DFT results

With r2SCAN, we obtain for CoPdScZn (F-43m) a mean atomic volume of 14.8 A^3/atom.

Calculations on Br2OPa (R3m) with r²SCAN+rVV10 yield an oxygen electric field gradient (Vzz) of -2.09 ×10²¹ V/m², an EFG asymmetry parameter η at the O site of 0.00, a magnitude of CQ(O) of 1.29 MHz and a highest NQR transition frequency for O of 0.387 MHz.

Calculations on a cubic barium telluride (100)/tetragonal barium trisulfide (001) junction with r²SCAN+rVV10 with HSE06 band edges yield a VBM of the film relative to the substrate of 1.94 eV and a CBM of the film relative to the substrate of 1.53 eV.

With r²SCAN+U, we obtain for F5Fe6O7 (C2) (T/K = 600) a force from third-order IFCs as % of that from second-order IFCs at classical thermal displacements of 23, a 4ph percentage of the scattering rate of heat-carrying modes of 16 and a coherences' conductivity κC as a percentage of total lattice thermal conductivity of 28.

Calculations on Mo5NiRh6 (Immm) with r2SCAN yield a CIELAB lightness L* of 86, an a* of 1, a CIELAB b* (+ yellow, − blue) of 0.00 and a CIELAB chroma C* of 1.

Calculations on C8H14N4O4S2Zn (C2/c) with r²SCAN+rVV10 yield a mean atomic volume of 10.7 A^3/atom.

Calculations on MoRu3B8 (Pmm2) with r2SCAN yield a mean atomic volume of 9.0 A^3/atom.

Calculations on CeMgNi4 (F-43m) with r2SCAN yield a ΔHf of -0.33 eV/atom.

Calculations on Zr4O6(OH)4·H2O (C2/c) with r²SCAN+rVV10 yield an electron self-trapping energy of 0.33 eV and a separation between the self-trapped electron level and the bottom of the conduction band of 0.97 eV.

Calculations on CsSr2BiO5 (Immm) with HSE06 yield a computed bandgap of 2.77 eV.

With a learned potential, we obtain for amorphous Si16Ga10Se59.9S14.1 a density of 3.470 g/cm^3, a number density of atoms of 33.007 atoms/nm³ and a mean coordination number (MCN) of 2.559.

With r2SCAN, we obtain for SmAu2In (Fm-3m) a G of 21.6 GPa, a tensile modulus of 60.4 GPa, a negative ratio of transverse to axial strain of 0.40, a density of 12.6 g/cm^3, a modulus of hydrostatic compression of 97.6 GPa and a universal anisotropy index A^U of 0.41.

With r2SCAN, we obtain for Ca2Ga6Pt (P-3m1) an elastic constant C11 of 109 GPa, an elastic constant C12 of 50.8 GPa, an elastic constant C13 of 60.0 GPa, an elastic constant C33 of 121 GPa, an elastic constant C44 of 30.3 GPa and an elastic constant C14 of -2.4 GPa.

With r²SCAN+U, we obtain for NaCeSn2Br8 (P2/m) an electron effective mass of 34.00 m_0.

Calculations on Na2SrBr2Cl2 (C2/m) with r²SCAN with spin–orbit coupling yield a spin-splitting energy ΔE (VB) of 0.00 meV, a linear spin-splitting coefficient for holes of 0.00 eV Å, a conduction-band spin splitting of 0.00 meV and a spin-splitting coefficient α for conduction electrons of 0.00 eV Å.

With HISS, we obtain for D1a Ni4W a computed bandgap of 0.00 eV.

With SOGGA11, we obtain for PbSe6Sn5 (C2/m) a wavenumber of the lowest-lying optical phonon at the Brillouin zone centre (negative if imaginary) of 56.52 1/cm.

Calculations on electrons in the conduction band of ZnC4N6 (zinc dicyanamide) (Pnma) with r²SCAN with spin–orbit coupling yield a S (900 K, doping 1e+18 cm⁻³) of -778 μV/K, a S (900 K, doping 1e+19 cm⁻³) of -580 μV/K, a S (900 K, doping 1e+20 cm⁻³) of -382 μV/K and a S (900 K, doping 1e+21 cm⁻³) of -189 μV/K.

With r2SCAN, we obtain for Ca2Al(SO4)2ClF2·4H2O (I4/m) an electron effective mass for density of states calculations of 0.51 m_0, an electron effective density of states (Nc) at room temperature of 9.2e+18 cm^-3, an energy distance from the lowest conduction band to the next of 1.42 eV, an effective mass of a hole (m*h) of 26 m_0, a m*_DOS,h of 25 m_0 and a NV (300 K) of 3.1e+21 cm^-3.

With r2SCAN, we obtain for Na2CdZn2O4 (C2/m) a sodium electric field gradient (Vzz) of 1.54 ×10²¹ V/m², an EFG asymmetry parameter η at the Na site of 0.02, a magnitude of CQ(Na) of 3.86 MHz, a highest NQR transition frequency for Na of 1.93 MHz, a cadmium electric field gradient (Vzz) of 12.1 ×10²¹ V/m² and an EFG asymmetry parameter η at the Cd site of 0.02.

Calculations on Cu2Te2Y5 (Cmce) with r²SCAN+rVV10 yield a DOS at the Fermi level (SOC included) of 0.68 per eV per atom.

Calculations on Cu3O14P4Zn (P21/c) with r2SCAN yield a net spin moment of 0.00 μ_B/atom.

Calculations on S8ScY6 (Fm-3m) with r2SCAN yield an interband contribution to ε2 at 0.5 eV of 15, an interband contribution to ε2 at 0.75 eV of 9.2, an interband contribution to ε2 at 1 eV of 5.8, an interband contribution to ε2 at 1.25 eV of 2.4, an interband contribution to ε2 at 1.5 eV of 1.1 and an interband contribution to ε2 at 2 eV of 1.1.

Calculations on Cu3Ni2Ru (Pm) ((010) biaxial strain, ε = -1%) with r2SCAN yield a density of states N(E) averaged over approximately EF ± 0.2 eV of 0.946 states/eV per atom, an E_strain of 2.769 meV atom⁻¹ and a mean biaxial stress (tension positive) of -3.972 GPa.

With HSE06, we obtain for YB6 (yttrium hexaboride) (Pm-3m) a compression modulus of 181 GPa. In the lab, it shows a bulk modulus of 165.9 GPa (cubic CaB6-type, 300 K, synchrotron X-ray diffraction in diamond anvil cell).

With r2SCAN, we obtain for PtYZn3 (Cmcm) an electronic density of states at the Fermi level N(EF) of 0.51 per eV per atom.

With r²SCAN+rVV10, we obtain for As2Ba2Te5 (P21) a Te 5s electron count per atom (filled states) of 1.9, a centre of gravity of the occupied Te 5s states with respect to the top of the valence band of -10.50 eV, a Te 5p electron count per atom (filled states) of 4.6 and a centre of gravity of the occupied Te 5p states with respect to the top of the valence band of -2.04 eV.

With HSE06, we obtain for antisite Cd on the Cu sublattice in stannite-type copper cadmium tin selenide (remark: further charges may be stable) a transition level ε(+/0) measured from the VBM of 0.61 eV and a transition level ε(+/0) measured down from the CBM of 0.00 eV.

With r²SCAN+U, we obtain for Co3FeLi4O16P4 (Pm) an energy above the convex hull of 1 meV atom⁻¹ and a density of 3.72 g/cm^3.

With HSE06, we obtain for BiBr8CsPb2 (P2/m) a computed bandgap of 2.90 eV.

Calculations on Ca2PbSnTe4 (I4/mmm) with r²SCAN+rVV10 shifted to the HSE06 gap yield a computed E_onset − Eg of 0.14 eV, a photon energy at which the direct absorption coefficient reaches 10 μm⁻¹ of 1.41 eV, a direct-transition absorption coefficient α(589 nm) of 71 per μm and a photovoltaic efficiency limit of a 0.5 μm film from direct optical transitions of 22.0 %.

With r²SCAN+rVV10, we obtain for HfGeS4 (Cmc21) a Hf 5d electron count per atom (filled states) of 2.8, a Ge 4s electron count per atom (filled states) of 1.5, a centre of gravity of the occupied Ge 4s states with respect to the top of the valence band of -8.23 eV, a Ge 4p electron count per atom (filled states) of 2.2, a S 3p electron count per atom (filled states) of 4.4 and a centre of gravity of the occupied S 3p states with respect to the top of the valence band of -3.60 eV.